{"formula": "K2Ni2(SO4)3 (cubic langbeinite, P213, 76 atoms per cell, single crystal, 100 K, single-crystal x-ray diffraction)", "source": "experimental", "cell volume V": "946.6 Å³, or 12.45 Å³ per atom"}
{"formula": "Tm2Fe3Si5 (tetragonal Sc2Fe3Si5-type, P4/mnc, 40 atoms per cell, powder XRD)", "source": "experimental", "cell volume V": "581.1 Å³, or 14.53 Å³ per atom"}
{"formula": "CdCo3N (Pm-3m, Z = 1, diffraction)", "source": "experimental", "cell volume V": "56.71 Å³, or 11.34 Å³ per atom"}
{"formula": "V3H18C5Se6N2O21 (P1, Z = 1, 100 K, diffraction)", "source": "experimental", "cell volume V": "592.3 Å³, or 10.77 Å³ per atom"}
{"formula": "Rb3Mo2Br9 (P63/mmc, Z = 2, diffraction)", "source": "experimental", "cell volume V": "878.5 Å³, or 31.38 Å³ per atom"}
{"formula": "H8S5N2 (P21/c, 60 atoms per cell, diffraction)", "source": "experimental", "cell volume V": "800.9 Å³, or 13.35 Å³ per atom"}
{"formula": "GeBi2Te4 (R-3m, hexagonal axes, Z = 3, 300 K, powder XRD)", "source": "experimental", "cell volume V": "665.6 Å³, or 31.69 Å³ per atom"}
{"formula": "Hf2Be17 (Nb2Be17 type, R-3m, hexagonal axes, 57 atoms per cell)", "source": "experimental", "cell volume V": "531.6 Å³, or 9.33 Å³ per atom"}